formula & space group & case & observed & functional & remark & average volume per atom [Å3/atom] \\
\hline
Rb$_{2}$VMnF$_{6}$ & No. 225 & - & - & PBEsol+U & - & 14.9 \\
Tl$_{2}$LiAlH$_{6}$ & No. 225 & - & - & SevenNet-l3i5 (machine-learned potential) & - & 12.5 \\
HfFeRuGa & No. 119 & - & - & DFT-r2SCAN & - & 14.7 \\
Ti$_{5}$Sn$_{2}$P$_{2}$ & No. 64 & - & - & DFT-r2SCAN & - & 17.1 \\
VO$_{2}$Te & No. 12 & - & - & r²SCAN+U & - & 14.1 \\
V$_{6}$Fe$_{5}$Ru & No. 71 & - & - & DFT-r2SCAN & - & 12.7 \\
InAl$_{3}$AsBi$_{3}$ & No. 38 & - & - & PET-OMat-S (machine-learned potential) & - & 32.4 \\
Sc3NbN4 & P2/c & - & - & DFT-r2SCAN & - & 11.1 \\
Ba4Zr3TiO12 & P4/mmm & - & - & DFT-r2SCAN & - & 14.4 \\
rock-salt erbium arsenide & - & - & volume = 23.54 Å³/atom (diffraction) & DFT-r2SCAN & - & 23.7 \\
Zr$_{2}$IrZn & No. 38 & - & - & DFT-r2SCAN & - & 18.6 \\
NbVRh$_{4}$Sn$_{2}$ & No. 65 & - & - & DFT-PBEsol & not the ground state & 15.4 \\
Ca$_{2}$MnIr$_{2}$ & No. 15 & - & - & DFT-r2SCAN & - & 20.9 \\
carbon dioxide-III & - & P = 2 GPa & CO2 (Pa-3) at ambient pressure: volume = 14.82 Å³/atom (150 K, diffraction) & DFT (LDA) & - & 10.8 \\
Hf3NiP & Cmcm & - & - & DFT-PBEsol & - & 18.1 \\
Bi$_{2}$CdIrO$_{8}$ & No. 65 & - & - & DFT-r2SCAN & - & 13.4 \\